Calculated properties

r2SCAN gives tetragonal Zr₃Ni₄Bi₂Sb₂ (I4̄2m) (evaluated at temperature T = 600 K) a median mean free path of heat-carrying phonons of 39 nm, a thermal-conductivity-weighted median phonon group velocity of 2.4 km s⁻¹ and a median phonon scattering time for heat-carrying modes of 15 ps.

PBEsol predicts that Ru4Al3Ge (P4/mmm) has an E_f of -0.6 eV per atom.

r2SCAN gives Sr2Au3InGa4 (P-4m2) (remark: metallic, and in good metals electrons carry most of the heat) a Pugh's ratio B/G of 2.54, a longitudinal acoustic velocity of 3.53 km s⁻¹, a shear-wave speed cs of 1.79 km s⁻¹, a Debye velocity of 2.01 km s⁻¹, a ΘD of 214 K and a glass limit of κ_lat of 0.51 W m⁻¹ K⁻¹.

PBEsol gives hexagonal LaAuPb (P6₃mc) an E_f of -0.7 eV per atom.

r2SCAN+rVV10 gives trigonal TlCdTeCl (P3m1) an E_hull of 63 meV atom⁻¹, an E_coh of 2.68 eV per atom, a density of 5.85 g/cm^3 and a formation enthalpy with spin-orbit coupling of -0.758 eV per atom.

r2SCAN predicts that GaZr4S8 (F-43m) has an absorption cross section per unit volume of a small sphere in water from 400 to 700 nm of 6.6 μm²/μm³ and an absorption cross section per unit volume of a small sphere in water from 700 to 1350 nm of 21 μm²/μm³.

r2SCAN with HSE06 band edges gives Al replacing Zn in tetragonal Zn₂GeSiN₄ (I4̄) (Wyckoff position 2a at (0, 0, 0), chemical potentials set by the host's decomposition phases) a formation energy ΔEf with the Fermi level at the center of the bandgap of 0.05 eV.

r2SCAN+rVV10 predicts that orthorhombic Sn₂(BF₄)F₃ (Pnma) has a second-order elastic constant C44 of 2.4 GPa, a second-order elastic constant C55 of 11.0 GPa and a second-order elastic constant C66 of 4.5 GPa.

As measured, BN (R3m) has a density of 2.25 g/cm³ (rhombohedral). As measured, BN (phase not stated) has a cohesive energy of 309 kcal/mol, or 6.7 eV per atom. r2SCAN+rVV10 predicts that rhombohedral BN has an E_hull of 0.0 meV atom⁻¹, an E_coh of 6.96 eV per atom and a density of 2.34 g/cm^3.

r2SCAN+rVV10 with HSE06 band edges predicts that a H interstitial in orthorhombic Cs₂O₂ (Immm) (at the allowed chemical potentials that minimize its formation energy) (remark: further charges may be stable) has a charge-state +1 formation energy (EF at the VB maximum) of 1.63 eV, a charge-state 0 formation energy (EF at the VB maximum) of 0.94 eV and a charge-state -1 formation energy (EF at the VB maximum) of 2.02 eV.

r2SCAN + SOC predicts that holes in orthorhombic La₃AlO₆ (Cmc2₁) has a 600 K Seebeck coefficient when doped to 1e+18 carriers per cubic centimeter of 768 μV/K, a 600 K Seebeck coefficient when doped to 1e+19 carriers per cubic centimeter of 569 μV/K, a 600 K Seebeck coefficient when doped to 1e+20 carriers per cubic centimeter of 372 μV/K and a 600 K Seebeck coefficient when doped to 1e+21 carriers per cubic centimeter of 181 μV/K.

HSE06 predicts that orthorhombic BaSr₂FeO₅ (Immm) has a net spin moment of 0.4 μB/atom.

PBEsol predicts that BeMg3Te4 (Cm) (-1.5% uniaxial strain along [010], other dimensions held) has a lowest Γ-point phonon frequency excluding acoustic modes (imaginary reported as negative) of 34.94 cm⁻¹, an ε∞ (isotropic average) of 6.177 and a mean long-wavelength refractive index of 2.485.

Experiment gives unstrained MgGeO3 (C2/c) a volume of 10.88 Å³/atom (293 K, diffraction). PBEsol predicts that rhombohedral MgGeO₃ (R3) (-2.4% biaxial strain parallel to (0001)) has an atomic volume of 9 A^3/atom.

r2SCAN predicts that monoclinic CrUOSe₂ (C2/m) has a magnetic moment on the uranium atom of 2.19 μB.

r2SCAN+rVV10 with HSE06 band edges predicts that a F monovacancy in orthorhombic KF·2H₂O (Pmc2₁) (at the allowed chemical potentials that minimize its formation energy) has a formation energy ΔEf with the Fermi level at the center of the bandgap of 0.32 eV.

r2SCAN+rVV10 predicts that monoclinic In₂ZrI₄Cl₂ (C2/m) has an electric field gradient Vzz at In of -0.171 ×10²¹ V/m², a quadrupole asymmetry parameter for indium of 0.25, a magnitude of the In quadrupole coupling constant of 3.18 MHz, a highest-frequency In NQR line of 0.528 MHz, an electric field gradient Vzz at Zr of -11.4 ×10²¹ V/m² and a quadrupole asymmetry parameter for zirconium of 0.01.

r2SCAN predicts that cubic ScPdAuZn (F4̄3m) has an electron occupation of the 3d subshell per scandium atom of 1.9, a scandium 3d band centre (filled states only, Fermi level at zero) of -2.72 eV, an electron occupation of the 4d subshell per palladium atom of 9.4, a palladium 4d band centre (filled states only, Fermi level at zero) of -3.20 eV, an electron occupation of the 5d subshell per gold atom of 9.6 and a gold 5d band centre (filled states only, Fermi level at zero) of -5.29 eV.

r2SCAN gives tetragonal HfTiIn₂ (P4/mmm) a net spin moment of 0.0 μB/atom.

r2SCAN+U shifted to the HSE06 gap gives monoclinic Ac₂NiMnO₆ (C2/m) a theoretical offset of the absorption onset above the band gap of 0.93 eV, a lowest photon energy with direct absorption coefficient α_dir ≥ 10 μm⁻¹ of 3.36 eV, a 589 nm absorption coefficient due to k-conserving transitions of 0.00 per μm and an ideal solar cell efficiency for a 0.5 μm thick absorber with direct absorption only of 1.5 %.

r2SCAN predicts that tetragonal BaPt₂Au₄ (I4/mmm) has a quadrupole asymmetry parameter for barium of 0.00.

r2SCAN+U gives the (201) facet of orthorhombic Ni₃O₄ (Cmmm) a work function Φ of 5.8 eV.

r2SCAN+U predicts that CdNiSnO4 (Imma) has a Ni spin moment magnitude (with SOC) of 1.70 μB.

r2SCAN with HSE06 band edges predicts that a H interstitial in monoclinic HfO₂ (P2₁/c) has a transition level (+1/-1) above Ev of 3.89 eV and a transition level (+1/-1) below Ec of 1.80 eV.

r2SCAN gives tetragonal Y₂MgCu₃Ge₄ (P4̄m2) an interband part of Im ε(ω) at a photon energy of 0.5 eV of 38, an interband part of Im ε(ω) at a photon energy of 0.75 eV of 23, an interband part of Im ε(ω) at a photon energy of 1 eV of 21, an interband part of Im ε(ω) at a photon energy of 1.25 eV of 21, an interband part of Im ε(ω) at a photon energy of 1.5 eV of 22 and an interband part of Im ε(ω) at a photon energy of 2 eV of 21.

Measurements on Y2O3 (C2/m) find a refractive index of 1.97 (B-type, at 589 nm, only one index listed). r2SCAN predicts that monoclinic Y2O3 (C2/m) has an absorption edge at α = 10 μm⁻¹ of 5.496 eV, a spectral reflectance at 589 nm of 11.79 %, a n at 589 nm of 2.046, an optical extinction coefficient at a wavelength of 589 nm of 0.000, a n at 193 nm of 2.645 and an optical extinction coefficient at a wavelength of 193 nm of 0.550.

r2SCAN gives Ag2MgInF7 (Imma) (remark: has imaginary modes) a largest imaginary phonon frequency of -40 cm⁻¹, a highest phonon frequency ω_max of 588 cm⁻¹ and a frequency of the uppermost LO branch as q → 0 of 588 cm⁻¹.

r2SCAN+rVV10 gives anti-Ruddlesden-Popper Ca4Sb2O (I4/mmm) an E_hull of 0.0 meV atom⁻¹, an E_coh of 4.35 eV per atom, a density of 3.95 g/cm^3 and a formation enthalpy with spin-orbit coupling of -1.880 eV per atom.

r2SCAN+U predicts that monoclinic BaMgWF₇ (P2₁/c) has a net spin moment of 0.0 μB/atom.

PBEsol predicts that hexagonal Pd₇B₃ (P6₃mc) has a net spin moment of 0.0 μB/atom.

r2SCAN gives monoclinic RhPd₂Pt₆ (C2/m) a mean Rh Bader volume of 13.9 Å3, a mean Pd Bader volume of 14.1 Å3 and a mean Pt Bader volume of 15.7 Å3.

r2SCAN0 predicts that cubic NaBa₄Sb₃O₁₂ (Im3̄m) has a theoretical band gap Eg of 5.1 eV.